DFT results

| Formula | Space group | Case | Method | Remark | Calculated band gap E_g [eV] | observed |
|---|---|---|---|---|---|---|
| monoclinic zirconia | No. 14 | - | HSE06 hybrid DFT | - | 5.2 | band gap = 5.5 eV |
| Zn16S15 | No. 217 | - | HSE06 hybrid DFT | - | 3.3 | - |
| thortveitite-type indium germanate | No. 12 | - | TM | - | 2.1 | band gap = 4.43 eV |
| LiSmP4O12 | C2/c | - | HSE06 hybrid DFT | 4f levels left out | 8.1 | - |
| VTiN (11-20) surface | No. 156 | thickness t = 7.2 Å | DFT (PBEsol) | - | 0.0 | - |
| Cu2AgTa | No. 225 | - | DFT (PBEsol) | - | 0.0 | - |
| Al2Ta2Zr2HfSi | No. 63 | - | HSE06 hybrid DFT | - | 0.0 | - |
| YSrSi4 | No. 119 | - | HSE06 hybrid DFT | - | 0.0 | - |
| cubic perovskite barium titanate | - | - | r2SCAN meta-GGA | - | 2.2 | band gap = 3.41 eV (thermal gap from high-temperature equilibrium conductivity (above 600 C), conductivity minimum vs PO2) |
| Cd5S2Te3 | No. 44 | - | HSE06 hybrid DFT | - | 1.2 | - |
| NiCu3Ta12 | No. 139 | - | TASK | - | 0.0 | - |
| BeBa2N2 | No. 139 | uniaxial strain ∥ [100]: +1.5%, transverse dimensions constant | evGW0@r2SCAN | - | 1.6 | - |
| Ti2Hf2CN3 | No. 47 | - | LAK | - | 0.0 | - |
| GaAlMn2 | No. 123 | - | HISS | - | 0.0 | - |
| 3R-Lu2CCl2 | - | uniaxial strain ∥ [1-100]: +1% | r2SCAN meta-GGA | - | 1.2 | - |
| BiLu3O3 | No. 12 | - | r2SCAN meta-GGA | - | 0.3 | - |
| Fe2Cs6O5 | No. 12 | - | HSE06 hybrid DFT | - | 2.8 | - |
| InAcLaN3 | No. 11 | - | HSE06 hybrid DFT | - | 1.8 | - |
| C5H11Cl2NO2PtS | No. 1 | - | HSE06 hybrid DFT | - | 4.5 | - |
| Cm3SbO7 | No. 63 | - | r2SCAN meta-GGA | - | 2.3 | - |
| Fr2CsH3 | P-3m1 | - | HSE06 hybrid DFT | - | 2.9 | - |
| Be2EuP2 | No. 164 | - | HSE06 hybrid DFT | - | 0.0 | - |
| AuFeF6 | No. 148 | biaxially strained by -1.6% in the (10-10) plane | N12-SX | - | 2.4 | - |
| Al6Ga2Mn | No. 189 | uniaxial strain ∥ [0001]: +2%, transverse dimensions constant | r2SCAN meta-GGA | - | 0.0 | - |